Calculated properties

We ran r2SCAN+U on Li5FeBr8 (Cmmm) and found that its formation energy per atom is -1.43 eV/atom.
When a Sb vacancy (V(Sb)) in BaBiSbO6 (P-31c) is calculated with r2SCAN with HSE06 band edges, the number of unpaired electrons in the +3 charge state is 4, the number of unpaired electrons in the +2 charge state is 1, the number of unpaired electrons in the 0 charge state is 1, the number of unpaired electrons in the -1 charge state is 0.00, the number of unpaired electrons in the -2 charge state is 1 and the number of unpaired electrons in the -3 charge state is 0.00.
When Rb3NbSeTe3 (R3m) is calculated with PBEsol+DMFT, the maximum PM-phase persistent d-shell moment is 0.075 Bohr magnetons and the instantaneous d-shell moment (maximum over sites) is 1.695 Bohr magnetons.
We ran r²SCAN on the Nb-V-In compound Nb3V8In (P3m1) and found that its reflectance at 450 nm is 58 %, its reflectance at 550 nm is 59 %, its reflectance at 633 nm is 60 % and its reflectance at 650 nm is 60 %.
We ran r2SCAN+rVV10 on RbTh2Se6 (Immm) and found that its abs. cross section per particle volume (small sphere in water, 400–700 nm) is 14 μm²/μm³ and its abs. cross section per particle volume (small sphere in water, 700–1350 nm) is 3.0 μm²/μm³.
We ran SevenNet-0 (machine-learned potential) on lithium uranium iron phosphide (LiUFe4P4) (Cmmm) and found that its bulk modulus is 166 GPa.
When Ga on Be's site in BeSeO3·H2O (P212121) is calculated with r2SCAN with HSE06 band edges (remark: further charges may be stable), the (1+/1-) level relative to the valence band maximum is 3.99 eV and the (1+/1-) level's depth below the conduction band minimum is 2.59 eV.
When the Fe-Ni-Ir compound Fe2Ni6Ir (C2/m) is calculated with r²SCAN, the mean net atomic charge of Fe from Bader analysis is 0.55 e, the mean net atomic charge of Ni from Bader analysis is -0.05 e and the mean net atomic charge of Ir from Bader analysis is -0.78 e.
We ran HSE06+D3(BJ) on CuAl2Se4 (R-3m) (remark: doubtful) and found that its density of states within about 0.2 eV of the Fermi energy is 0.232 states/eV per atom.
When scandium chromium vanadium oxide (ScCr2VO6) (R3) is calculated with r2SCAN+U, the CBM effective mass is 9.10 m_e.
When the Fe-Co compound Fe5Co3 (I4/mmm) is calculated with r²SCAN, the magnetic moment per atom is 2.38 Bohr magnetons per atom.
We ran r²SCAN on BaSr6Ta4V2O21 (C2) and found that its crystallographic density Dx is 6.87 g/cm^3, its energy above the lowest-energy combination of other phases is 43 meV atom⁻¹ and its cohesive energy is 6.56 eV/atom.
We ran r2SCAN+SOC on PaOBr3 (C2/m) and found that its intrinsic thermopower at 900 K with a scattering rate proportional to the density of states is 889 uV/K.
When magnesium gallium selenide (MgGa2Se4) (R-3m) is calculated with r2SCAN+rVV10, the Mg-site Vzz is -0.083 ×10²¹ V/m², the ηQ(Mg) is 0.00, the magnitude of the Mg quadrupole coupling constant is 0.401 MHz, the highest Mg NQR frequency is 0.120 MHz, the Ga-site Vzz is -6.31 ×10²¹ V/m² and the ηQ(Ga) is 0.00.
We ran r²SCAN on the Li-Cd-Ga compound Li3CdGa (P21/m) and found that its density of states at the Fermi level is 0.24 per eV per atom.
When Li5SbS4 (Immm) is calculated with r2SCAN shifted to the HSE06 gap, the calculated blueshift of the absorption onset from the bandgap is 0.38 eV, the optical absorption edge at 10 μm⁻¹ (direct transitions only) is 3.05 eV, the absorption coefficient at 589 nm from direct transitions is 0.00 per μm and the ideal PCE at 0.5 μm absorber thickness (direct transitions only) is 13.4 %.
When non-crystalline Ge45Te39Se16 (at.%) is calculated with r2SCAN+rVV10 (remark: a learned potential made the glass; this method failed its lab check; its conductivities tend to be low), the thermal conductivity at 100 K from Allen-Feldman theory is 0.149 W m⁻¹ K⁻¹, the thermal conductivity at 150 K from Allen-Feldman theory is 0.157 W m⁻¹ K⁻¹, the thermal conductivity at 200 K from Allen-Feldman theory is 0.160 W m⁻¹ K⁻¹, the thermal conductivity at 250 K from Allen-Feldman theory is 0.161 W m⁻¹ K⁻¹, the thermal conductivity at 400 K from Allen-Feldman theory is 0.163 W m⁻¹ K⁻¹ and the thermal conductivity at 500 K from Allen-Feldman theory is 0.163 W m⁻¹ K⁻¹.
We ran r2SCAN+rVV10 shifted to the HSE06 gap on OsCl3F (Pmma) and found that its calculated blueshift of the absorption onset from the bandgap is 0.05 eV, its optical absorption edge at 10 μm⁻¹ (direct transitions only) is 2.68 eV, its absorption coefficient at 589 nm from direct transitions is 0.00 per μm and its ideal PCE at 0.5 μm absorber thickness (direct transitions only) is 15.6 %.
When δ′-LiAl3 (Pm-3m) is calculated with r²SCAN, the rigidity modulus is 50.1 GPa, the modulus of elasticity in tension is 121 GPa, the negative ratio of transverse to axial strain is 0.21, the crystallographic density Dx is 2.28 g/cm^3, the bulk modulus (K) is 69.9 GPa and the universal anisotropy factor AU is 0.06.
We ran r2SCAN+rVV10 and r2SCAN on KAgSe (P4/nmm) and found that its average energy of the polar longitudinal-optic modes is 18 meV.
When amorphous Al76Zr24 oxynitride with 40% N is calculated with r2SCAN+rVV10 (remark: a learned potential made the glass), the harmonic vibrational heat capacity per unit mass at 100 K is 0.187 J/(g K), the harmonic vibrational heat capacity per unit mass at 150 K is 0.324 J/(g K), the harmonic vibrational heat capacity per unit mass at 200 K is 0.445 J/(g K), the harmonic vibrational heat capacity per unit mass at 250 K is 0.543 J/(g K), the harmonic vibrational heat capacity per unit mass at 300 K is 0.620 J/(g K) and the harmonic vibrational heat capacity per unit mass at 400 K is 0.724 J/(g K).
When thallium strontium oxide (Tl2SrO4) (Pnma) is calculated with the study of doping limits (r2SCAN, against HSE06's band edges), the n-type pinning energy below the CBM is -1.09 eV and the p-type dopability limit above the valence band edge is 1.06 eV.
We ran r²SCAN on KYGe2O6 (C2/c) and found that its K-site Vzz is 1.79 ×10²¹ V/m², its ηQ(K) is 0.29, its magnitude of the K quadrupole coupling constant is 2.61 MHz, its highest K NQR frequency is 1.32 MHz, its Y-site Vzz is 6.32 ×10²¹ V/m² and its ηQ(Y) is 0.21.
We ran r²SCAN on CLYC (Cs2LiYCl6) and found that its volume per atom is 28.9 Å³ per atom. Measurements on it find a volume of 28.82 Å³/atom (diffraction).